First-principles data

Y2PtGa3 in Fmmm, No. 69 by r²SCAN → atomic volume 20.2 Å³ per atom
BiMnHfO5 in Pbam, No. 55 by r²SCAN+U → atomic volume 13.2 Å³ per atom
LaPt2Si3 in I4/mmm, No. 139 by r²SCAN → atomic volume 18.4 Å³ per atom
CoAu2Te5 in P-1, No. 2 by r²SCAN+rVV10 → atomic volume 26.3 Å³ per atom
BC8 Si, [110] axis strained uniaxially by +3% by HSE06 → atomic volume 18.5 Å³ per atom; vs measured: unstrained Si (Ia-3): volume 18.26 Å³/atom (diffraction)
anti-CdI2-type Ti2O, [1-100] axis strained uniaxially by -1% by HISS → atomic volume 11.7 Å³ per atom
In4BP5 in R3m, No. 160 by PBEsol → atomic volume 22.6 Å³ per atom
BaF4 in R-3m, No. 166 by r²SCAN → atomic volume 14.1 Å³ per atom
Y2Pd4In3 in P-3m1, No. 164 by SevenNet-l3i5 (machine-learned potential) → atomic volume 20.2 Å³ per atom
CdZn4Te5 in P21 by r²SCAN → atomic volume 29.8 Å³ per atom
Sb4S3 in R-3m, No. 166 by r²SCAN+rVV10 → atomic volume 26.4 Å³ per atom
HfZrO in Cmmm, No. 65 by r²SCAN → atomic volume 15.7 Å³ per atom
LaAcI4 in P2/m, No. 10 by r²SCAN+rVV10 → atomic volume 41.5 Å³ per atom
MnInSn2Se5 in Cmc2_1, No. 36 by r²SCAN+rVV10 → atomic volume 26.4 Å³ per atom
TaW2Ti4Cr2 in C2/m by PBEsol → atomic volume 15.0 Å³ per atom
Rb2KIrBr6 in Fm-3m, No. 225 by PET-OMAD-S (machine-learned potential) → atomic volume 33.4 Å³ per atom